Calculated properties

LiPtBr4 (P21/c) was studied in r2SCAN+rVV10, where its hole mass (along b) equals 4.7 m_e, its hole mass (at 12° from [10−1]) equals 15 m_e and its hole mass (at 22° from [101]) equals 39 m_e.
Within DFT (r2SCAN), AlRu5Si4 (No. 123) is found to have an absorption of a small sphere in water (400 to 700 nm) of 11 μm²/μm³ and an absorption of a small sphere in water (700 to 1350 nm) of 12 μm²/μm³.
IrBa3KO6 (No. 167) was studied in r2SCAN shifted to the HSE06 gap, where its calculated onset above band gap equals 0.02 eV, its onset of direct absorption at 10 per μm equals 1.60 eV, its direct absorption at 589 nm equals 3.5 per μm and its efficiency of an ideal solar cell 0.5 μm thick by direct absorption equals 21.3 %.
ordered Hf0.5Ti0.5N (No. 59) was studied in PET-OMat-S (machine-learned potential) (remark: without LO-TO splitting), where its highest zone-center phonon equals 556 cm⁻¹.
Within r2SCAN+rVV10 with HSE06 band edges, the P3_121 Te(10-10)/P-3m1 MgCl2(0001) heterojunction is found to have a valence offset (film less substrate) of 4.31 eV and a conduction offset (film less substrate) of -2.28 eV.
In experiments on CuLaS2 (P21/c), the volume is 20.70 Å³/atom (diffraction). Within DFT (r2SCAN), CuLaS2 (No. 62) is found to have a volume of 23.4 Å³ per atom.
Within DFT (r2SCAN), ScLaS3 (No. 62) is found to have a strongest Raman line of 175 cm-1, a strongest Raman line percent of area of 12, a strongest Raman line efficiency of 230 ×10⁻⁹ per cm per sr, a total Raman efficiency of 1900 ×10⁻⁹ per cm per sr and a mean electronic permittivity of 7.15.
A neutral missing O atom (v_O) in CaFe2O4-type La2BaO4 (4c site (0.37, 0.25, 0.52), under O-rich conditions) was studied in DFT (r2SCAN), where its unrelaxed formation energy equals 6.89 eV and its change of net moment equals 0.0 μB.